Computed values

Task: estimate the r2SCAN meta-GGA result for Ti3Cu4Si4 (No. 71).
Answer: net magnetic moment μ 0.1 Bohr magnetons per atom

Task: estimate the r2SCAN meta-GGA result for Zr2PbN (P63/mmc).
Answer: net magnetic moment μ 0.0 Bohr magnetons per atom

Q: What does r²SCAN+rVV10 give for Na3YbCl6 (No. 146)?
A: The net magnetic moment μ is 0.0 Bohr magnetons per atom.

Q: What does r²SCAN+U give for Fr2LiMnO4 (No. 36)?
A: The net magnetic moment μ is 0.0 Bohr magnetons per atom.

Task: estimate the HSE06 hybrid DFT result for TiO2-OI (Pbca).
Answer: net magnetic moment μ 0.0 Bohr magnetons per atom

Q: What does DFT-LDA give for NiAuPd3Ag (No. 187)?
A: The net magnetic moment μ is 0.2 Bohr magnetons per atom.

Task: estimate the r²SCAN+rVV10 result for LiTlRuBr6 (No. 149).
Answer: net magnetic moment μ 0.0 Bohr magnetons per atom

Task: estimate the r2SCAN meta-GGA result for ThCr2Si2-type SrCo2P2 (No. 139).
Answer: net magnetic moment μ 0.2 Bohr magnetons per atom

Task: estimate the r2SCAN meta-GGA result for CsEu(SeO4)2 (R-3).
Answer: net magnetic moment μ 0.5 Bohr magnetons per atom

Q: What does r2SCAN meta-GGA give for Mn5SiB2 (No. 140)?
A: The net magnetic moment μ is 1.2 Bohr magnetons per atom.
As measured, it has a saturation moment per atom of 0.7662 μB (polycrystal, 5 K, SQUID magnetometry).

Q: What does r2SCAN meta-GGA give for Mn3FeBi4 (P-3m1)?
A: The net magnetic moment μ is 1.9 Bohr magnetons per atom.

Task: estimate the r²SCAN+rVV10 result for cesium metazirconate (No. 67).
Answer: net magnetic moment μ 0.0 Bohr magnetons per atom

Task: estimate the r2SCAN meta-GGA result for Gd4O5 (No. 164) (remark: the magnetic order is undecided).
Answer: net magnetic moment μ 0.0 Bohr magnetons per atom

Q: What does r2SCAN meta-GGA give for CuOsO4 (No. 13)?
A: The net magnetic moment μ is 0.2 Bohr magnetons per atom.

Q: What does HSE06 hybrid DFT give for Mn7Ga2O6 (No. 12)?
A: The net magnetic moment μ is 2.1 Bohr magnetons per atom.

Task: estimate the r2SCAN meta-GGA result for Cd2As3I (No. 15).
Answer: net magnetic moment μ 0.0 Bohr magnetons per atom

Q: What does r2SCAN meta-GGA give for Sc2GeTe (No. 166)?
A: The net magnetic moment μ is 0.0 Bohr magnetons per atom.

Task: estimate the HSE06 hybrid DFT result for Rb2CoO3 (Cmce).
Answer: net magnetic moment μ 0.0 Bohr magnetons per atom

Task: estimate the DFT (PBEsol) result for MgVO2 (No. 12).
Answer: net magnetic moment μ 0.0 Bohr magnetons per atom

Q: What does r²SCAN+rVV10 give for CuTi2Te4 (No. 227)?
A: The net magnetic moment μ is 0.1 Bohr magnetons per atom.

Q: What does r2SCAN meta-GGA give for Sc2WB6 (No. 166)?
A: The net magnetic moment μ is 0.0 Bohr magnetons per atom.

Task: estimate the r2SCAN meta-GGA result for Sc3Co7Zn2 (R-3m).
Answer: net magnetic moment μ 0.7 Bohr magnetons per atom

Q: What does r²SCAN+U give for LuFe2O5 (No. 14)?
A: The net magnetic moment μ is 0.0 Bohr magnetons per atom.

Task: estimate the DFT (PBEsol) result for HfZr4N5 (R-3m).
Answer: net magnetic moment μ 0.0 Bohr magnetons per atom

Task: estimate the r2SCAN meta-GGA result for RbCeF5 (No. 15).
Answer: net magnetic moment μ 0.0 Bohr magnetons per atom

Task: estimate the LDA+U result for Cd2CuZnO4 (P-42m).
Answer: net magnetic moment μ 0.1 Bohr magnetons per atom

Q: What does r²SCAN+rVV10 give for Ta2In (No. 129)?
A: The net magnetic moment μ is 0.0 Bohr magnetons per atom.

Q: What does r²SCAN+U give for Cs2NaCoF6 (No. 12)?
A: The net magnetic moment μ is 0.4 Bohr magnetons per atom.

Task: estimate the r2SCAN meta-GGA result for Fe2Co5AlB2 (No. 127).
Answer: net magnetic moment μ 1.0 Bohr magnetons per atom

Q: What does r2SCAN meta-GGA give for Ru3O8 (No. 14)?
A: The net magnetic moment μ is 0.0 Bohr magnetons per atom.

Task: estimate the r²SCAN+rVV10 result for CsThIr4Si4 (No. 123).
Answer: net magnetic moment μ 0.0 Bohr magnetons per atom

Q: What does r2SCAN meta-GGA give for the (11-20) surface of Ru3Rh3Co2 (R-3m) (6.6 Å film)?
A: The net magnetic moment μ is 0.7 Bohr magnetons per atom.